[r²SCAN+rVV10] Ag1 Br6 Li1 Sn2 (space group R3): average volume per atom = 30 A^3/atom
[r2SCAN] SrRhTeO6 (space group P312): average volume per atom = 14 A^3/atom
[r2SCAN] Ca1 Ga2 Rh2 (space group Fddd): average volume per atom = 19 A^3/atom
[PBEsol] Al1 Hf2 In1 (space group P4/mmm): average volume per atom = 20 A^3/atom
[r2SCAN] Cd1 Mg1 Te3 Zn1 (space group Cc): average volume per atom = 32 A^3/atom
[r2SCAN] Au8 Si1 Sn2 (space group C2/m): average volume per atom = 19 A^3/atom
[r2SCAN] CdZn4Se4Te (space group R3m), -1.6% biaxial strain in the (11-20) plane: average volume per atom = 25 A^3/atom
[r2SCAN] BaZn3Al2 (space group Cmcm): average volume per atom = 20 A^3/atom
[r2SCAN] Sr2LaAu6 (space group P6/mmm): average volume per atom = 25 A^3/atom
[r²SCAN+U] Tl2U3MoO12 (space group C2/m): average volume per atom = 18 A^3/atom
[PBEsol] Al1 Mo4 Ti1 (space group C2/m), +1.5% [001] uniaxial strain: average volume per atom = 15 A^3/atom
[HSEsol] niobium triselenide (space group P21/m): average volume per atom = 21 A^3/atom; vs experimental value: volume = 21.24 Å³/atom (diffraction)
[r2SCAN] Ag1 O6 Ta2 (space group C2/m): average volume per atom = 13 A^3/atom
[r2SCAN] Ba3 Mg2 (space group P-3m1): average volume per atom = 49 A^3/atom
[r2SCAN] Ru5 V1 Zr4 (space group P4/mmm): average volume per atom = 17 A^3/atom
[r²SCAN+U] Hg2 Ni1 O6 Te1 (space group R-3): average volume per atom = 12 A^3/atom
[r2SCAN] Ag4SnP10 (space group R3m): average volume per atom = 20 A^3/atom
[r2SCAN] Au1 Cs1 H3 N1 (space group C2/c): average volume per atom = 18 A^3/atom
[r2SCAN] Ba1 P2 Ti1 (space group P4/nmm): average volume per atom = 26 A^3/atom
[WC] Hf3Fe2Ni (space group P4/mmm), +3% uniaxial strain along [100]: average volume per atom = 15 A^3/atom
[r²SCAN+rVV10] Mn1 Se1 Te1 Zn1 (space group R3m): average volume per atom = 26 A^3/atom
[GFN1-xTB (tight binding)] Pb4 S1 Se2 Te1 (space group R3m), R3m ordering, 20% unlike pairs: average volume per atom = 26 A^3/atom
[r2SCAN] Ge1 Si2 Ti6 (space group P-62m): average volume per atom = 16 A^3/atom
[PBEsol] Cd2 S5 Se1 Zn4 (space group R3m): average volume per atom = 21 A^3/atom